Calculated properties

ThMn2P2 (I4/mmm) by r2SCAN → ρ 7.84 g cm⁻³, atomisation energy per atom 4.79 eV per atom, N(E_F) 0.529 per eV per atom
Br₂Mg₂NaP (P-3m1), gap: G0W0, wavelength: 589, thickness: 500 by r²SCAN+rVV10 → calculated E_P at the smallest direct gap 4.77 eV
K4Na3Tl2Lu9O18 (C2/m) by r²SCANh → E_form -2.93 eV per atom
CeLa₂O₅ (R-3m) by r2SCAN → net magnetization 0.00 μB/atom
Pb2ZnI6 (P3m1), on the lattice of Pb2CdI6 by HSE06@PBE → calculated E_gap 2.22 eV
Pb2Bi2O4Te (I41/amd) by r²SCAN+rVV10 → E_form -1.06 eV per atom
RbTe₂Tl (I4/mcm) by r2SCAN → ρ 5.95 g cm⁻³, energy relative to competing phases 1 meV/atom, atomisation energy per atom 2.52 eV per atom
YBi2Te (P4/nmm) by r²SCAN+rVV10 → net magnetization 0.00 μB/atom
InN₄Sc₂Y (Cmmm) by PBEsol → lowest zone-centre optic mode frequency (negative when imaginary) 119.6 cm-1
CdTe (cadmium telluride), -1% strain applied along the [111] axis by revTPSS → average volume per atom 35.1 Å3/atom; vs measured: unstrained CdTe (F-43m): volume 34.01 Å³/atom (diffraction)
CMoNNb (P3m1) by PBEsol → elastic stiffness constant C13 191.1 GPa, elastic stiffness constant C33 795.8 GPa, elastic stiffness constant C44 273.2 GPa, Drude plasma energy ħω_p averaged over directions 3.497 eV, in-plane Drude plasma frequency 3.637 eV, bare c-axis plasma frequency ω_p,c 3.198 eV
AgBrHgS (P2/m) by r2SCAN → net magnetization 0.00 μB/atom
CHf₂N₂Zr (P-3m1) by PBEsol → average volume per atom 11.8 Å3/atom
chalcopyrite zinc silicon arsenide, carriers: both by HSE06 with spin-orbit coupling where it matters → electron effective mass 0.34 m₀
corundum-type In2O3 (R-3c), -0.8% biaxial strain in the (0001) plane by PBEsol (remark: doubtful) → static dielectric constant ε_0 12.5
PPt₃Tl₂ (P6/mmm) by r2SCAN → average volume per atom 20.8 Å3/atom
Cs₂Cu₃Se₃ (Cm) by r²SCAN+rVV10 → minimum ħω_p over polarizations 0.30 eV, total solar absorptance of a smooth, flat surface 76 %, quasi-static Q_LSPR (−ε_1/ε_2) at 633 nm 0.00, reflectivity at 633 nm 17 %
Fe₄Rh₂Y (P4₂/mnm) by r2SCAN → ρ 7.89 g cm⁻³, atomisation energy per atom 5.02 eV per atom, N(E_F) 0.515 per eV per atom
Bi₂F₇Rb (P-42₁m), spin polarisation off by r2SCAN → average volume per atom 17.6 Å3/atom
Al₂GaN₄Sc (P4mm), +2% strain applied along the [001] axis by PBEsol → average volume per atom 9.5 Å3/atom
AlInN₂ (P-4m2) by r2SCAN → E_form -0.77 eV per atom
Pb2AlSbO6 (R3) by r²SCAN+rVV10 → calculated min. direct gap 3.69 eV
ErRe₂Si₂ (Pmmn) by r2SCAN → ρ 11.66 g cm⁻³, energy relative to competing phases 325 meV/atom, N(E_F) 0.52 per eV per atom
Ca₂H₂Te (P-3m1) by r2SCAN → E_form -1.07 eV per atom